Calculated properties

At the optB86b-vdW level, Na2ZnSnCl6 (space group R3) shows a calculated band gap E_g of 2.68 eV. At the HSE06 level, anticotunnite cesium selenide shows a calculated band gap E_g of 2.91 eV. According to r²SCAN+U, Zn2Fe3CrO8 (space group R-3m) has a calculated band gap E_g of 1.82 eV. At the HSE06 level, Pt5GaP (space group P4/mmm) shows a calculated band gap E_g of 0.00 eV. At the HSE06 level, NdPdScTe3 (space group P21/m) (remark: 4f levels left out) shows a calculated band gap E_g of 0.00 eV. At the HSE06 level, Mo4ZrN4 (space group I4/m) shows a calculated band gap E_g of 0.00 eV. According to r²SCAN+rVV10, Nb4Te17I4 (space group C2/c) has a calculated band gap E_g of 1.05 eV. According to r²SCAN, Rb2KOsO4 (space group I4/mmm) has a calculated band gap E_g of 0.41 eV. According to r²SCAN+rVV10, GaVF6 (space group R-3) has a calculated band gap E_g of 1.17 eV. At the HSE06 level, RbAg3Cd4F12 (space group Im-3) shows a calculated band gap E_g of 3.04 eV. According to r²SCAN, V2Ni4Pt3 (space group C2/m) has a calculated band gap E_g of 0.00 eV. According to HSE06, the (010) surface of Be2HgZnSe4 (space group Cm) (3.9 Å film) has a calculated band gap E_g of 3.47 eV. According to rev-vdW-DF2, BaIrSiO6 (space group P312) (strained +4.5% in shear between [0001] and [11-20]) has a calculated band gap E_g of 0.00 eV. At the r²SCANh level, TiO2 (space group Pbcn) shows a calculated band gap E_g of 3.60 eV. Experiment gives TiO2 (phase not stated) a band gap of 3.05 eV (above 800 K). At the HISS level, the Cr4AlTe8 (001) surface (space group F-43m) (thickness t = 5.5 Å) shows a calculated band gap E_g of 0.00 eV. According to HSE12s, InAl3N2P2 (space group P3m1) has a calculated band gap E_g of 0.40 eV. According to HSE06, RhSeF (space group C2/m) has a calculated band gap E_g of 1.97 eV. At the r²SCAN level, gold diantimonide (AuSb2) (space group Pa-3) shows a calculated band gap E_g of 0.00 eV. Experimentally, AuSb2 (Pa-3) has a band gap of 0 eV (a metal, no gap). According to PBEsol, Nb5Mo3C4 (space group Cm) has a calculated band gap E_g of 0.00 eV. According to HSE06, CsCl-type cerium phosphide has a calculated band gap E_g of 0.00 eV. At the r²SCAN level, MgTa5Ir6 (space group Immm) shows a calculated band gap E_g of 0.00 eV. According to HSE06, Ba3Ti3O6(BO3)2 (space group P31m) has a calculated band gap E_g of 4.15 eV. At the HSE06 level, SrCuH2F8 (space group P-1) shows a calculated band gap E_g of 2.47 eV. According to HSE06, Cu2CdGeS4 (space group I-42m) has a calculated band gap E_g of 1.60 eV. When Cu2CdGeS4 (orthorhombic wurtzite-like, Pmn21) is measured, the band gap is 2.05 eV (quoted from earlier experiment). At the r²SCAN+rVV10+SOC level, Pd5GeP (space group P4/mmm) shows a calculated band gap E_g of 0.00 eV. According to HSE06, C15H8N2OS (space group P21) has a calculated band gap E_g of 2.63 eV. According to vdW-DF-cx, Ba3NBi (space group P63/mmc) (on the lattice of Ba3NSb) has a calculated band gap E_g of 0.81 eV. At the HSE06 level, the SrGaAlSe4 (101) surface (space group P4/nbm) (thickness t = 9.6 Å) shows a calculated band gap E_g of 2.92 eV. According to MGGAC, the In2Te (0001) surface (space group P-3m1) (thickness t = 11.0 Å) has a calculated band gap E_g of 0.00 eV. At the r²SCAN+rVV10 level, C4H6CuO5 (space group Pmn2_1) shows a calculated band gap E_g of 1.61 eV. According to HSE06, Zr6PdTe2 (space group P-62m) has a calculated band gap E_g of 0.00 eV. At the r²SCAN level, trigonal lithium potassium sulfate shows a calculated band gap E_g of 6.11 eV.